{"compound": "Y4Cu3Ga", "space_group": "R-3m", "method": "r²SCAN", "reflectance trough wavelength [nm]": 500, "reflectance at the dip [%]": 39}
{"compound": "Ca5Pd2Au", "space_group": "I4/mcm", "method": "r²SCAN", "average Bader charge of Ca [e]": 1.27, "average Bader charge of Pd [e]": -1.88, "average Bader charge of Au [e]": -2.49}
{"compound": "BaRhIrSn2", "space_group": "I-4m2", "method": "PBEsol", "elastic stiffness c33 [GPa]": 94.53, "elastic stiffness c44 [GPa]": 44.96, "free-carrier plasma energy averaged over all directions [eV]": 3.412, "ħω_p,ab [eV]": 2.891, "c-axis Drude plasma frequency [eV]": 4.268, "ρ0λ averaged over transport directions [10⁻¹⁶ Ω m²]": 24.98}
{"compound": "LaPdPt2Ga2", "space_group": "Cmmm", "method": "r²SCAN", "imaginary dielectric function ε2 (interband only) at 0.5 eV": 43, "imaginary dielectric function ε2 (interband only) at 0.75 eV": 36, "imaginary dielectric function ε2 (interband only) at 1 eV": 33, "imaginary dielectric function ε2 (interband only) at 1.25 eV": 21, "imaginary dielectric function ε2 (interband only) at 1.5 eV": 14, "imaginary dielectric function ε2 (interband only) at 2 eV": 12}
{"compound": "orthorhombic Mo2C", "method": "r²SCAN", "electric field gradient Vzz at Mo [×10²¹ V/m²]": -6.13, "quadrupole asymmetry parameter for molybdenum": 0.54, "abs(CQ) for Mo [MHz]": 3.26, "highest zero-field quadrupole resonance frequency of the Mo nuclei [MHz]": 0.930, "electric field gradient Vzz at C [×10²¹ V/m²]": -0.25, "quadrupole asymmetry parameter for carbon": 0.59}
{"compound": "beta-Si3N4", "space_group": "P63/m", "system": "C on Si's site next to a vacancy of N", "method": "HSE06", "remark": "C_Si–v_N can rearrange into a lower defect", "charge-state transition level (-/2-) referenced to the VBM [eV]": 3.93, "charge-state transition level (-/2-) under the CBM [eV]": 1.85}
{"compound": "Y4Cu2AuSb8", "space_group": "I-42m", "method": "r²SCAN", "average Bader volume per Y atom [Å^3]": 16.4, "average Bader volume per Cu atom [Å^3]": 15.6, "average Bader volume per Au atom [Å^3]": 22.7, "average Bader volume per Sb atom [Å^3]": 31.0}
{"compound": "Sr2Ni4InSn3", "space_group": "P-4m2", "method": "r²SCAN", "strontium 4d density of states at the Fermi energy per eV per strontium atom": 0.51, "nickel 3d density of states at the Fermi energy per eV per nickel atom": 0.66, "indium 5s density of states at the Fermi energy per eV per indium atom": 0.046, "indium 5p density of states at the Fermi energy per eV per indium atom": 0.51, "tin 5s density of states at the Fermi energy per eV per tin atom": 0.048, "tin 5p density of states at the Fermi energy per eV per tin atom": 0.53}
{"compound": "AgInSn", "space_group": "P2/m", "method": "HSE06", "remark": "doubtful: it includes the strain energy of another functional's geometry", "enthalpy of formation [eV/atom]": 0.03}
{"compound": "TaSi2/Si(110), with segregated Er", "method": "r²SCAN", "specific interface energy γi [J m⁻²]": 1.18}
{"compound": "CsSnF2Br", "space_group": "Cm", "system": "+1.5% uniaxial strain along [010]", "method": "PBEsol+D3(BJ)", "V/N [Å³/atom]": 27.4}
{"compound": "Rb2AuH5", "space_group": "I4mm", "system": "+3.6% biaxial strain in the (001) plane, other dimensions held", "method": "HSE06", "calculated Eg (direct) [eV]": 2.633, "E(ε) − E(0) [meV per atom]": 4.380, "average in-plane normal stress (+ tensile, − compressive) [GPa]": 0.894}
{"compound": "K2MnI2Cl2", "space_group": "C2/m", "method": "r2SCAN with spin–orbit coupling", "anisotropy constant K [MJ/m³]": 0.22, "E_MAE [meV per magnetic atom]": 0.31}
{"compound": "ScFeGa2", "space_group": "Cmcm", "method": "r2SCAN with spin–orbit coupling", "magnetization due to electron spin [T]": 0.40}
{"compound": "Ag2Cr3SbS8", "space_group": "R-3m", "method": "r²SCAN", "largest sphere-integrated spin magnetisation [μB]": 2.75}
{"compound": "Heusler Ru2CrGe", "method": "r²SCAN", "mean force-constant self-term for Ru [N/m]": 235, "mean force-constant self-term for Cr [N/m]": 208, "mean force-constant self-term for Ge [N/m]": 175}
{"compound": "TaPt6Zn", "space_group": "P4/mmm", "method": "r²SCAN", "V/N [Å³/atom]": 15.2}
{"compound": "β-Ag8SnSe6", "expt.": "formation enthalpy = -320.4 kJ/mol (EMF with Ag4RbI5 solid electrolyte)", "method": "BEEF-vdW", "enthalpy of formation [eV/atom]": -0.16}
{"compound": "Mn2As2O7", "space_group": "C2/m", "method": "r2SCAN+U", "elastic stiffness C44 [GPa]": 62.4, "elastic stiffness C55 [GPa]": 49.0, "elastic stiffness C66 [GPa]": 35.8, "elastic stiffness C15 [GPa]": 9.4, "elastic stiffness C25 [GPa]": 19.0, "elastic stiffness C35 [GPa]": 9.6}
{"compound": "Na2SO4-V", "expt.": "volume = 12.67 Å³/atom (diffraction)", "method": "HSE06", "V/N [Å³/atom]": 12.8}
{"compound": "GaPO2S2", "space_group": "C2", "method": "r²SCAN", "remark": "signs depend on the cell's orientation", "r61^ion [pm/V]": -1.46, "r32^ion [pm/V]": 0.89, "r41^ion [pm/V]": 0.93, "r43^ion [pm/V]": 0.01, "r12^ion [pm/V]": -0.14, "r22^ion [pm/V]": -0.51}
{"compound": "Ca8Gd15AgO32", "space_group": "C2/m", "method": "r²SCAN", "mass density [g cm⁻³]": 5.99, "ΔE vs. competing phases [meV per atom]": 95, "E_coh per atom [eV/atom]": 6.38}
{"compound": "NbPtGe", "space_group": "P-62m", "method": "r²SCAN", "enthalpy of formation [eV/atom]": -0.54}
{"compound": "LuScN2", "space_group": "R-3m", "method": "r²SCAN", "V/N [Å³/atom]": 12.3}
{"compound": "Au2O2(SO4)", "space_group": "Pc", "method": "r²SCAN", "Pugh ratio (K/G)": 1.80, "compressional wave velocity [km s⁻¹]": 3.36, "vt [km s⁻¹]": 1.90, "vm [km s⁻¹]": 2.11, "Debye characteristic temperature [K]": 264, "theoretical minimum κL [W/(m·K)]": 0.70}
{"compound": "LaIr6Ge4", "space_group": "P-6m2", "method": "r²SCAN", "DOS(EF) [per eV per atom]": 0.32}
{"compound": "CaBe2Ge2-type SmNi2As2", "method": "r²SCAN", "remark": "another defect is cheaper", "formation energy E_f of the most favorable swap defect between two different elements [eV]": 2.71}
{"compound": "WMoSe2S2", "space_group": "Pmma", "method": "HSE06+D3", "net spin moment [Bohr magnetons per atom]": 0.00}
{"compound": "CsBaSi2NH6F22", "space_group": "P1", "method": "GW (G0W0@r2SCAN)", "calculated E_gap [eV]": 10.76}
{"compound": "CuInTe2", "space_group": "I-42d", "expt.": "formation enthalpy = -107.1 kJ/mol", "method": "r²SCAN", "enthalpy of formation [eV/atom]": -0.37}
{"compound": "KSr2F6", "space_group": "Immm", "method": "r²SCAN", "average Bader charge of K [e]": 0.91, "average Bader charge of Sr [e]": 1.72, "average Bader charge of F [e]": -0.72}
{"compound": "LiCa2NTe", "space_group": "P4/mmm", "method": "PBEsol", "lowest zone-center optical phonon frequency (negative if imaginary) [cm-1]": 108.0, "average lattice thermal conductivity at room temperature [W/(m·K)]": 4.756, "in-plane (⊥ c) lattice thermal conductivity at room temperature [W/(m·K)]": 5.028, "c-axis component of the lattice thermal conductivity tensor at room temperature [W/(m·K)]": 4.212, "direction-averaged lattice contribution to the thermal conductivity at room temperature with every element isotopically pure [W/(m·K)]": 4.886}